Computed values

With r2SCAN and r2SCAN+rVV10, we obtain for Se2S in P21 a static dielectric constant of 8.5.

With DFT (r2SCAN), we obtain for YWN3 in P2_1/m (calculated at 600 K) a median mean free path of heat-carrying phonons of 14 nm, a median vg (heat carriers) of 2.9 km/s and a median heat-carrier lifetime of 5.1 ps.

Calculations on CaLa2Y2 in R-3m with DFT (r2SCAN) yield an interband contribution to ε2 at 0.5 eV of 42, an interband contribution to ε2 at 0.75 eV of 30, an interband contribution to ε2 at 1 eV of 29, an interband contribution to ε2 at 1.25 eV of 28, an interband contribution to ε2 at 1.5 eV of 27 and an interband contribution to ε2 at 2 eV of 20.

Calculations on YBiO2Se in I4mm with DFT (r2SCAN) yield a highest Gamma-point phonon wavenumber of the calculated cell of 564.9 cm⁻¹.

Calculations on P on Si's site in Ag2CdSiTeSe3 in Cm with r2SCAN+rVV10 with HSE06 band edges (remark: further charges may be stable) yield a (1+/1-) level relative to the valence band maximum of 0.85 eV and a (1+/1-) level's depth below the conduction band minimum of 0.36 eV.

With hybrid DFT (HSE06), we obtain for Ni3ZrS3 in R-3 a computed E_gap of 0.00 eV.

With DFT (r2SCAN), we obtain for Ga3Ge in I4/mmm a PDOS(EF) of gallium 4s orbitals per eV per atom of Ga of 0.12, a PDOS(EF) of gallium 4p orbitals per eV per atom of Ga of 0.22, a PDOS(EF) of germanium 4s orbitals per eV per atom of Ge of 0.052 and a PDOS(EF) of germanium 4p orbitals per eV per atom of Ge of 0.38.

Calculations on the Fe2Pd3Au (1 1 0) surface in P4/mmm (7.7 Å thick film) with DFT (r2SCAN) yield a mean nearest-neighbour distance of 2.603 angstrom, a height difference between the highest and lowest nuclei in the film of 6.180 angstrom and a min. internuclear distance of 2.499 angstrom.

With DFT (r2SCAN), we obtain for BaFe2C2 in I4/mmm a single-crystal elastic constant C11 of 239 GPa, a single-crystal elastic constant C12 of 37.9 GPa, a single-crystal elastic constant C13 of 44.0 GPa, a single-crystal elastic constant C33 of 169 GPa, a single-crystal elastic constant C44 of 33.8 GPa and a single-crystal elastic constant C66 of 121 GPa.

With AM05, we obtain for MoPdPt in Cmme (SL with (m, n) = (2, 2)) an average DOS within approximately ±0.4 eV of the Fermi level of 0.755 states/eV per atom.

Calculations on K3CeAc2Se6 in C2/m with r2SCAN+rVV10 yield an E_hull of 3 meV atom⁻¹, a cohesion energy of 4.65 eV per atom, a ρ_calc of 4.97 g/cm3 and a ΔEf with SOC of -2.068 eV per atom.

Calculations on the HfSiO (1 0 1) surface in P4/nmm with DFT (r2SCAN) (remark: on (101), with the saddle 0.24 eV below the gas) yield a kinetic barrier to dissociative adsorption of NH3 gas with the r2SCAN meta-GGA of 0.00 eV.

Calculations on YAu2Si in Pnma with DFT (r2SCAN) yield a nearest-neighbour Au–Si distance of 2.51 angstrom and a nearest-neighbour Y–Au distance of 3.04 angstrom.

Calculations on SrCa2Rh in Cmcm with DFT (r2SCAN) yield an absorption cross section per unit volume of a small sphere in water from 400 to 700 nm of 30 μm²/μm³ and an absorption cross section per unit volume of a small sphere in water from 700 to 1350 nm of 7.5 μm²/μm³.

Calculations on Ti on Y's site in orthorhombic Y2Mo3O12 in Pbcn with the study of a defect in HSE06 (with r2SCAN's lattice and size correction) yield a donor level below the CBM (HSE06) of 1.97 eV, an acceptor transition level of the defect above the valence band maximum (HSE06) of 5.24 eV and a HSE06 depth of the defect's deepest level from the nearer band edge of 1.97 eV.

Calculations on copper(I) tetrabromoaluminate (CuAlBr4) in I-4 with GW (G0W0@r2SCAN) yield a computed E_gap of 4.38 eV. Experiment gives CuAlBr4 (P-42c) an optical gap of 4.39 eV (powder, diffuse reflectance onset).

Calculations on RhPdZnGa in P4mm with DFT (LDA) yield a ΔEf of -0.63 eV per atom.

With DFT (r2SCAN), we obtain for orthorhombic distrontium germanide in Pnma an energy spacing of the two uppermost valence bands of 0.00 eV.

Calculations on iridium monoboride (IrB) in P4/nmm with DFT (r2SCAN) yield an absorption cross section per unit volume of a small sphere in water from 400 to 700 nm of 14 μm²/μm³ and an absorption cross section per unit volume of a small sphere in water from 700 to 1350 nm of 2.9 μm²/μm³.

With r2SCAN with HSE06 band edges, we obtain for F replacing O in MgZnO2 in R-3m (growth conditions giving the lowest defect formation energy) a defect formation energy at the valence band maximum (q = +1) of -2.37 eV, a defect formation energy at the valence band maximum (q = 0) of 2.09 eV and a defect formation energy at the valence band maximum (q = -1) of 7.32 eV.

Calculations on Sr3CrO5 in I4/mcm with r2SCAN+U yield an ab-plane effective electron mass of 5.0 m0 and a me*[001] of 1.5 m0.

With DFT (r2SCAN), we obtain for Ni4AuAl3 in P4/mmm a magnetization M of 0.00 μB per atom.

Calculations on Rb2AgNbO4 in I-4 with hybrid DFT (HSE06) yield a ΔEf of -1.88 eV per atom.

With DFT (r2SCAN), we obtain for B20 RhSn a N(EF) with SOC of 0.22 per eV per atom.